Q: What does r2SCAN give for Pb5(PO4)3F (space group P63/m)?
A: The atomic volume is 15 Å^3/atom.

Q: What does HSE06 give for Zn<sub>4</sub>Cd<sub>2</sub>MgTe<sub>7</sub> (space group R3m, #160)?
A: The computed minimum vertical band gap is 1.766 eV.

Task: estimate the r2SCAN result for Pd<sub>6</sub>ScSb (space group P4/mmm, #123).
Answer: electrical resistivity at 300 K 35 micro-ohm cm

As measured, Fe2TeO6 (P42/mnm) has a highest zone-centre phonon of 785 cm⁻¹ (inverse trirutile, ceramic, Raman spectroscopy).
Q: What does r²SCAN+U give for Fe2TeO6 (space group P42/mnm) (remark: without LO-TO splitting)?
A: The highest-frequency Γ mode without LO–TO splitting is 762 cm⁻¹.

Q: What does PBEsol give for Sr6SiGeO2 (space group Imm2) (at 2 GPa) (remark: without LO-TO splitting)?
A: The highest-frequency Γ mode without LO–TO splitting is 370 cm⁻¹.

Task: estimate the PBEsol result for YMg<sub>4</sub>La<sub>3</sub> (space group P4/mmm, #123).
Answer: G<sub>VRH</sub> 22.51 GPa, aggregate Young's modulus Y (VRH) 56.48 GPa, c<sub>11</sub> 49.66 GPa, c<sub>12</sub> 32.89 GPa, c<sub>13</sub> 32.44 GPa and c<sub>33</sub> 50.19 GPa

Task: estimate the HSE06 result for ZrPtBa<sub>3</sub>Se<sub>4</sub>S<sub>2</sub> (space group Cc, #9).
Answer: computed bandgap energy 2.3 eV

Task: estimate the r²SCAN+rVV10 result for the Ta-terminated Ta<sub>2</sub>AlC(0001) (211 MAX structure)–Ru(0001) interface.
Answer: equilibrium interface separation d<sub>eq</sub> 2.28 Å

Task: estimate the r2SCAN result for a neutral O-site vacancy in Cr<sub>2</sub>Sc<sub>2</sub>Ba<sub>3</sub>As<sub>2</sub>O<sub>5</sub> (space group I4/mmm, #139) (site 8g at 0 0.5 0.08, O-rich).
Answer: unrelaxed defect formation energy 6.22 eV and change in total magnetic moment 0.0 μ_B

Q: What does PBEsol give for TlYSSe (space group P-6m2, #187)?
A: The c<sub>13</sub> is 31.44 GPa, the c<sub>33</sub> is 86.34 GPa, the c<sub>44</sub> is 25.98 GPa, the Poisson's ratio (Voigt–Reuss–Hill average) is 0.272, the longitudinal sound velocity v<sub>l</sub> (polycrystalline) is 3.590 km s⁻¹ and the transverse elastic wave velocity in the polycrystal is 2.009 km s⁻¹.

Q: What does r2SCAN give for Ga<sub>3</sub>Ag<sub>2</sub>Sc<sub>3</sub> (space group Cmcm, #63)?
A: The optical dielectric constant (real part, 633 nm) is -2.1 and the imaginary part of the relative permittivity at 633 nm is 14.

Q: What does r2SCAN give for PdBaGe<sub>3</sub> (space group I4mm, #107) (remark: metallic, and in good metals electrons carry most of the heat)?
A: The κ<sub>el</sub> at 300 K from the Wiedemann–Franz relation is 33 W m⁻¹ K⁻¹, the Pugh ratio (K/G) is 1.98, the longitudinal elastic wave velocity (v<sub>l</sub>) is 4.21 km s⁻¹, the v<sub>t</sub> is 2.32 km s⁻¹, the average sound velocity is 2.58 km s⁻¹, the T<sub>Debye</sub> is 275 K and the minimum lattice thermal conductivity is 0.63 W m⁻¹ K⁻¹.

Q: What does r2SCAN give for Ca2LaRh2 (space group Immm)?
A: The 5d-projected electron count per La site in the occupied bands is 2.5, the centroid of the occupied La 5d PDOS (E<sub>F</sub> = 0) is -2.28 eV, the 4f-projected electron count per La site in the occupied bands is 0.3, the centroid of the occupied La 4f PDOS (E<sub>F</sub> = 0) is -1.74 eV, the 4d-projected electron count per Rh site in the occupied bands is 8.6 and the centroid of the occupied Rh 4d PDOS (E<sub>F</sub> = 0) is -2.27 eV.

Q: What does HSE06 give for BaCr<sub>2</sub>Se<sub>4</sub>O<sub>12</sub> (space group P-1, #2)?
A: The computed smallest valence-to-conduction band separation at the same k-point is 4.73 eV.

Task: estimate the r²SCAN+rVV10 result for the (001) surface of BaLa2S4 (space group Pnma) (ending in S over S and Ba).
Answer: outward relaxation of surface S atoms relative to the slab center -0.18 Å

Task: estimate the r²SCAN with spin–orbit coupling result for Bi<sub>2</sub>Sr<sub>4</sub>O (space group P2<sub>1</sub>/m, #11) (remark: The undoped crystal's own electrons and holes change the coefficient by 10 μV/K or more up to 10¹⁹ per cm³ at 600 K and up to 10²⁰ at 900 K, and the second set's often at heavier doping and lower temperature too. Those values, of which some even have their sign reversed, hang on the gap, and on giving electrons and holes the same relaxation time. r2SCAN usually makes a gap too narrow. HSE06 gives these bands a gap of 0.14 eV).
Answer: intrinsic carrier density at 300 K 4.8e+16 cm^-3, intrinsic carrier density at 600 K 1.2e+18 cm^-3 and intrinsic carrier density at 900 K 6e+18 cm^-3

Q: What does HSE06 give for Zr on Sc's site in Na3NdSc2Te6 (space group C2/m) (remark: 4f levels left out)?
A: The (+/0) charge transition level above the VBM is 1.03 eV and the (+/0) charge transition level below the CBM is 0.49 eV.

Task: estimate the r2SCAN result for MgNa<sub>4</sub>Ge<sub>2</sub>Se<sub>6</sub> (space group C2, #5).
Answer: centre wavenumber of the strongest Raman band 193 cm⁻¹, percent area of the most intense Raman band 40, differential Raman cross section per unit volume of the strongest line 1400 ×10⁻⁹ per cm per sr, total Raman scattering efficiency 3600 ×10⁻⁹ per cm per sr and ⟨ε<sub>∞</sub>⟩ 5.09

Task: estimate the HSE06+D3(BJ) result for Bi<sub>2</sub>Sr<sub>3</sub>S<sub>4</sub>Te<sub>2</sub> (space group R-3m, #166).
Answer: computed minimum vertical band gap 1.350 eV, harmonic mean of the directional hole effective masses 0.626 m_0, G<sub>VRH</sub> 30.63 GPa, aggregate Young's modulus Y (VRH) 75.92 GPa, c<sub>11</sub> 96.25 GPa and c<sub>12</sub> 25.34 GPa

Task: estimate the r²SCAN+rVV10 result for the YPO<sub>4</sub>(100) (zircon structure)–Cu(111) interface.
Answer: equilibrium interface separation d<sub>eq</sub> 2.02 Å

Q: What does r²SCAN+DMFT at 600 K with a fixed double counting give for Heusler AlZrCo<sub>2</sub>?
A: The magnetic-ion PDOS normalized to the total DOS at the poorer DMFT gap edge (0 when the gap is absent or determined by a wide band) is 0.00 %.

Q: What does r²SCAN with spin–orbit coupling give for electron carriers in AlGaZnTe<sub>4</sub> (space group I-4, #82)?
A: The peak τ-scaled power factor σS²/τ at 300 K is 3.8 ×10¹⁰ W/(m K² s), the peak τ-scaled power factor σS²/τ at 600 K is 14 ×10¹⁰ W/(m K² s) and the peak τ-scaled power factor σS²/τ at 900 K is 29 ×10¹⁰ W/(m K² s).

Q: What does r²SCAN with spin–orbit coupling give for Co<sub>6</sub>Zr<sub>5</sub>Mg (space group Immm, #71)?
A: The magnetic polarization J (spin only) is 0.27 T.

Task: estimate the r²SCAN+U and HSE06 result for HfTaMoO6 (space group P-31c).
Answer: ω<sub>LO</sub>,max 712 cm⁻¹

Q: What does r2SCAN give for α-Zn<sub>2</sub>BaAs<sub>2</sub> (at 300 K)?
A: The median mean free path of heat carriers is 25 nm, the median group velocity of heat-carrying phonons is 2.0 km s⁻¹ and the median τ of heat-carrying phonons is 12 ps.

Q: What does r2SCAN give for Co<sub>4</sub>Mn<sub>3</sub>Ti (space group Im-3m, #229)?
A: The bulk modulus B<sub>0</sub> is 187 GPa.

Q: What does PBEsol give for W<sub>3</sub>Ta<sub>4</sub>Ti<sub>4</sub> (110) (space group C2/m, #12) (4.5 Å film)?
A: The workfunction is 4.4 eV.

Q: What does r2SCAN give for IrCo<sub>2</sub>Hf<sub>3</sub> (space group Cmmm, #65)?
A: The unscreened plasma frequency is 3.99 eV, the Fermi velocity v<sub>F</sub> (rms) is 4.58 ×10⁵ m/s, the ρ<sub>0λ</sub> product is 14.9 ×10⁻¹⁶ Ω m², the minimum plasma energy ħω_p is 3.27 eV, the highest plasma frequency ω<sub>p</sub> in any direction is 4.82 eV and the ρλ along the most favorable axis is 10.5 ×10⁻¹⁶ Ω m².

Q: What does r2SCAN give for CuCaBN (space group P4/nmm, #129)?
A: The zz component of the N electric-field-gradient tensor in its principal axis system is -3.38 ×10²¹ V/m², the EFG asymmetry parameter η at the N site is 0.00, the unsigned quadrupole coupling constant (QCC) of N is 1.67 MHz and the highest N NQR frequency is 1.25 MHz.

Q: What does r2SCAN give for Ho7Co6Sn23 (space group P-3m1)?
A: The 5p-projected electron count per Sn site in the occupied bands is 2.6 and the centroid of the occupied Sn 5p PDOS (E<sub>F</sub> = 0) is -3.28 eV.

Task: estimate the r2SCAN result for GaPdSr (space group P2<sub>1</sub>/c, #14).
Answer: zz component of the Sr electric-field-gradient tensor in its principal axis system -2.32 ×10²¹ V/m², EFG asymmetry parameter η at the Sr site 0.87, unsigned quadrupole coupling constant (QCC) of Sr 17.1 MHz, highest Sr NQR frequency 2.67 MHz, zz component of the Pd electric-field-gradient tensor in its principal axis system 7.32 ×10²¹ V/m² and EFG asymmetry parameter η at the Pd site 0.84

Task: estimate the HSE06 result for neutral antisite Y on the Mg sublattice in PtY<sub>3</sub>Mg<sub>3</sub>Si<sub>2</sub> (space group P-62m, #189) (27-atom cell, from the pure elements) (remark: doubtful: it includes the strain energy of another functional's geometry).
Answer: formation energy 0.4 eV